Computed values

AlK3Cs6Sb4 (space group P63/mmc); r2SCAN+rVV10 shifted to the HSE06 gap; theoretical E_onset − Eg 0.36 eV; threshold energy for direct absorption of 10 per micrometer 1.96 eV; α_direct at λ = 589 nm 19 per μm; η_max of an ideal 0.5 μm thick solar cell (direct transitions only) 21.4 %
Cu5Au4Zn2 (space group P2/m); r²SCAN; absorption cross section per particle volume (C_abs/V) for a small sphere immersed in water, 400 to 700 nm 24 μm²/μm³; absorption cross section per particle volume (C_abs/V) for a small sphere immersed in water, 700 to 1350 nm 2.1 μm²/μm³
Fe4MnZnO8 (space group F-43m); r2SCAN+U and HSE06; maximum polar-mode LO frequency ωLO 629 cm⁻¹
NpTh4S10 (space group I4/m); r²SCAN; E above hull 9 meV/atom; atomisation energy per atom 6.06 eV/atom; density ρ 6.73 g/cm3; formation energy with SOC -2.211 eV/atom
Sn2O3 (space group R-3); r²SCAN; density ρ 5.34 g/cm3; formation energy ΔEcp relative to the most competing phases 62 meV/atom; atomisation energy per atom 4.63 eV/atom
K2N2SO5 (space group Pnma); r2SCAN shifted to the HSE06 gap; na(589 nm) 1.75; refractive index n along [010] at λ = 589 nm 1.54; refractive index nc at 589 nm 1.78
Au2YCa2 (space group P4/mbm); r²SCAN; ρλ along the worst axis 34.4 ×10⁻¹⁶ Ω m²
InZnSr (space group P63/mmc); r²SCAN; E_f -0.42 eV/atom
Sc2NiP2 (space group P63/mmc); r²SCAN; elastic stiffness constant C11 228 GPa; elastic stiffness constant C12 103 GPa; elastic stiffness constant C13 87.5 GPa; elastic stiffness constant C33 152 GPa; elastic stiffness constant C44 74.1 GPa
P63/mmc Mg(0001) on Pm-3m ErMg(110), fit 2; r2SCAN+rVV10; work per unit area to separate the interface into two free surfaces 1.65 J/m2; smallest cross-interface atomic separation 2.90 angstrom; interfacial contact potential 0.0266 eV
Ba4AuGa (space group C2/c); r²SCAN; total ms (with SOC) 0.23 μB per formula unit
ZnAu4Pd (space group C2/m); r²SCAN; orbital-resolved DOS at EF for Pd 4d (eV⁻¹ per Pd atom) 0.33; orbital-resolved DOS at EF for Au 5d (eV⁻¹ per Au atom) 0.093; orbital-resolved DOS at EF for Zn 3d (eV⁻¹ per Zn atom) 0.005
NiSe (space group P42/mnm); r²SCAN; closest Ni–Se contact distance 2.28 angstrom
Co10FeB3 (space group Fm-3m), neutral cobalt vacancy (V(Co)), 32f site at (0.38, 0.38, 0.38), Co-rich conditions; r²SCAN; unrelaxed defect formation energy 1.78 eV; change in total magnetization -1.5 μ_B
Ti0.92Nb0.08O2.04 glass; r2SCAN+rVV10 (remark: a learned potential made the glass); minimum thermal conductivity at room temperature (Cahill-Pohl model) 1.2 W m-1 K-1; Cahill–Pohl κ_min in the high-temperature limit 1.4 W m-1 K-1; longitudinal sound velocity 6.22 km s⁻¹; transverse sound velocity 3.26 km s⁻¹
GaPtCa (space group P-6m2); r²SCAN; cell volume per atom 21.5 Å³ per atom; vs measured: GaPtCa (Pnma): volume = 20.14 Å³/atom (diffraction)
Hf2NaN3 (space group P-3m1); PBEsol; lowest optical phonon frequency at Γ (imaginary shown as negative) 71.70 cm⁻¹; mean clamped-ion dielectric constant 7.536; lattice thermal conductivity at room temperature, averaged over x, y and z 17.05 W m-1 K-1; κ_lat ⊥ c at room temperature 23.35 W m-1 K-1; c-axis phonon thermal conductivity κph at room temperature 4.445 W m-1 K-1; directionally averaged lattice thermal conductivity at room temperature without isotope scattering 17.24 W m-1 K-1
Ga6NiCa (space group P4/mmm); MACE-MPA-0 (machine-learned potential); shear modulus (VRH average) 30.22 GPa; polycrystalline Young's modulus (Hill) 77.53 GPa; elastic modulus C11 100.8 GPa; elastic modulus C12 28.98 GPa; elastic modulus C13 42.65 GPa; elastic modulus C33 107.2 GPa
Zn4PtCo4 (space group I4/mmm); r²SCAN; magnetization M 0.00 μB/atom
GaCu6Y2 (space group P-3m1); r²SCAN; Vzz at the Ga nucleus 2.21 ×10²¹ V/m²; Ga quadrupolar asymmetry parameter ηQ 0.00; abs(CQ) for Ga 9.15 MHz; highest nuclear quadrupole resonance frequency of gallium 4.57 MHz
HoGdLi2F8 (space group I-4); r²SCAN; E_f -4.05 eV/atom
perovskite SnCaO3; r²SCAN; phonon-induced slope of Eg(T) at room temperature without thermal expansion -0.73 meV/K; explicit (electron-phonon) part of the zero-point shift of Eg -472 meV; phonon-induced band gap shift at room temperature (fixed lattice, including zero-point motion) -590 meV
Cu3AgF9 (space group P21); r2SCAN+U; Vzz at the Ag nucleus -21.7 ×10²¹ V/m²; Ag quadrupolar asymmetry parameter ηQ 0.85
Ga2AuAlBa (space group Imm2); PET-OMat-S (machine-learned potential); lowest optical phonon frequency at Γ (imaginary shown as negative) 62.78 cm⁻¹